body-centered cubic elemental potassium, -2.4% biaxial strain in the (110) plane by PBE+D3(BJ) → calculated band gap 0.00 eV; vs observed: unstrained K (Im-3m): band gap = 0 eV (a metal, no gap)
Ge5Te4I2 in Cm by HSE06 → calculated band gap 1.01 eV
KIn3S4 in No. 8 by r²SCAN+rVV10 → calculated band gap 1.91 eV
TaIrRh2 in No. 123 by GGA-PBEsol → calculated band gap 0.00 eV
NaScAs2O7 in No. 5 by HSE06 → calculated band gap 5.87 eV
zincblende gallium monophosphide in No. 216 by GW (G0W0@PBEsol) → calculated band gap 2.05 eV; vs observed: band gap = 2.26 eV (zinc blende, indirect)
perovskite-type Sc3InB, at 6 GPa by r²SCAN → calculated band gap 0.00 eV
NaCuSnSe2 in P4/nmm by HSE06 → calculated band gap 0.68 eV
LaCu2 in No. 191 by GGA-PBEsol → calculated band gap 0.00 eV
B1 calcium monosulfide, at 1 GPa by PBEsol+D3 → calculated band gap 2.08 eV; vs observed: CaS (NaCl type, Fm-3m) at ambient pressure: band gap = 4.43 eV (single crystal, 2 K, indirect, X conduction band to Gamma valence band)
NaPb4CuTe5 in No. 82 by HSE06 → calculated band gap 1.46 eV
hexagonal lithium iodate by HSE06 → calculated band gap 5.16 eV; vs observed: band gap = 4.43 eV (experimental indirect gap at room temperature)
CsNbI6 in No. 216 by HSE06 → calculated band gap 1.21 eV
SrAl2Te4 in I422 by G0W0 with spin-orbit coupling → calculated band gap 2.55 eV
CaRhH7 in Cm by HSE06 → calculated band gap 3.87 eV
LaRh in No. 63 by r²SCAN → calculated band gap 0.00 eV
InCu2Sb in No. 187 by GGA-PBEsol → calculated band gap 0.00 eV
potassium tetraoxotechnetate(VII) (KTcO4) in No. 62 by HSE06 → calculated band gap 4.93 eV
Mg2SiGeO6 in No. 146 by HSE06 → calculated band gap 6.23 eV
CaCdO2 in No. 166 by an optimally tuned hybrid with spin-orbit coupling → calculated band gap 3.92 eV; vs observed: Cd0.5Ca0.5O (alloy, Fm-3m): optical gap = 2.83 eV
defect chalcopyrite CdGa2Se4 in I-4 by HSE06@PBE → calculated band gap 2.26 eV; vs observed: band gap = 2.43 eV
ordered Mg0.75Zn0.25Pt in No. 123 by r²SCAN → calculated band gap 0.00 eV
Sb2O2IBr in No. 8 by HSE06 → calculated band gap 2.72 eV
AlBAs2 in No. 160 by HSE03 → calculated band gap 0.92 eV
KSc(C2O4)2·2H2O in No. 180 by HSE06 → calculated band gap 5.14 eV
ordered ZnTe0.5Se0.5 in No. 115 by SCAN → calculated band gap 1.38 eV; vs observed: ZnTe0.5Se0.5 (alloy, F-43m): band gap = 2.3 eV
thallium gallium selenide (TlGaSe2) in No. 140 by GGA-PBEsol → calculated band gap 0.25 eV; vs observed: TlGaSe2 (C2/c): band gap = 1.93 eV (indirect)
nitrate of potash (KNO3) in No. 12 by r²SCAN → calculated band gap 3.48 eV
Ta4CoRu3 in No. 229 by r²SCAN → calculated band gap 0.00 eV
Cu3BrCl2 in I4/mmm by HSE06 → calculated band gap 2.10 eV
Ca2Bi in I4/mmm by r²SCAN+rVV10 → calculated band gap 0.13 eV
ordered Sb2Se0.5Te2.5 in No. 8, at 3 GPa by LDA → calculated band gap 0.00 eV